* orthorhombic AmCaFeO4 (space group No. 36): r²SCAN+U formation energy -2.69 eV/atom
* triclinic C32H16GeI2N8 (space group No. 2): r²SCAN+rVV10 formation energy 0.04 eV/atom
* monoclinic AlMoO3 (space group No. 11): r²SCAN+U formation energy -2.57 eV/atom
* orthorhombic Cl2Cr2O (space group No. 70): r²SCAN+U formation energy -1.55 eV/atom
* rhombohedral O9Sc4Sr3 (space group No. 146): DFT-r2SCAN formation energy -3.54 eV/atom
* InGa3P3As (space group P3m1): DFT-HSE06 (remark: doubtful: it includes the strain energy of another functional's geometry) formation energy -0.42 eV/atom
* tetragonal Ba2Nb5O9 (space group No. 123): DFT-r2SCAN formation energy -2.82 eV/atom
* triclinic C16H11BrO (space group No. 1): TM (remark: doubtful: it includes the strain energy of another functional's geometry) formation energy -0.08 eV/atom
* tetragonal Cd2OSe (space group No. 122): DFT (LDA) (remark: doubtful: it includes the strain energy of another functional's geometry) formation energy -0.80 eV/atom
* monoclinic Ga4Ge2La3 (space group No. 12): DFT-r2SCAN formation energy -0.85 eV/atom
* tetragonal Ag4Se5Te (space group No. 87): DFT-r2SCAN formation energy -0.08 eV/atom
* Li5AsSe4Cl2 (space group Amm2): r²SCAN+rVV10 formation energy -1.25 eV/atom
* monoclinic Se3TeTiV (space group No. 8): rev-vdW-DF2 formation energy -0.81 eV/atom
* cubic Cu2OTi3 (space group No. 213): DFT-r2SCAN formation energy -1.03 eV/atom
* hexagonal InSiTi6 (space group No. 187): DFT-r2SCAN formation energy -0.30 eV/atom
* monoclinic F5MnY (space group No. 15): r²SCAN+U formation energy -3.77 eV/atom
* orthorhombic Au2Te2Y5 (space group No. 64): r²SCAN+rVV10 formation energy -1.16 eV/atom
* orthorhombic Ni2TiZr (space group No. 38): DFT-r2SCAN formation energy -0.39 eV/atom
* tetragonal Al2CrPd (space group No. 123): DFT-r2SCAN formation energy -0.50 eV/atom
* tetragonal Ca2Ga4Ir3Rh (space group No. 115): DFT-r2SCAN formation energy -0.69 eV/atom
* monoclinic BaO6Pa2 (space group No. 12): DFT-r2SCAN formation energy -3.79 eV/atom
* orthorhombic Ac2ClF5 (space group No. 71): DFT-r2SCAN formation energy -4.25 eV/atom
* Ga2O6BrCl (space group R3m): DFT-HSE06 formation energy -0.01 eV/atom
* orthorhombic Co5Ga6 (space group No. 71): DFT-PBEsol formation energy -0.33 eV/atom
* monoclinic Ca2O7V2 (space group No. 14): DFT-r2SCAN formation energy -2.97 eV/atom; vs experiment: Ca2O7V2 (P-1): formation enthalpy -3083 kJ/mol (298 K, Kubaschewski's thermochemical tables)
* tetragonal CoSi2Ti2 (space group No. 127): DFT-HSE06 (remark: doubtful: it includes the strain energy of another functional's geometry) formation energy -0.69 eV/atom
* monoclinic O3W (space group No. 14): revTPSS formation energy -2.07 eV/atom; vs experiment: formation enthalpy -840 kJ/mol (yellow, 298 K)
* Ca4IrRhAg2N2 (space group I4/mmm): MACE-MPA-0 (machine-learned potential) formation energy -0.54 eV/atom
* hexagonal AsHf2P (space group No. 194): DFT-r2SCAN formation energy -1.23 eV/atom
* trigonal CuFe2Ge (space group No. 164): DFT-r2SCAN formation energy -0.03 eV/atom
* trigonal Cs2PSbSn2 (space group No. 156): SOGGA11 formation energy -0.12 eV/atom
* orthorhombic LuMoN3 (space group No. 40): DFT (LDA) formation energy -1.17 eV/atom